When K2InSi4HO11 (P21/m, 76 atoms per cell, 293 K, diffraction) is measured, the unit-cell volume is 1027 Å³, or 13.51 Å³ per atom. When Pd2MnSb (Cu2MnAl type, Fm-3m, 16 atoms per cell) is measured, the unit-cell volume is 259.7 Å³, or 16.23 Å³ per atom. When C4H5N7O2 (P-1, Z = 2, 150 K, diffraction) is measured, the unit-cell volume is 358.7 Å³, or 9.96 Å³ per atom. Researchers measured PtSi (Pnma, 8 atoms per cell, powder, X-ray diffraction) and found that its unit-cell volume is 120.2 Å³, or 15.02 Å³ per atom.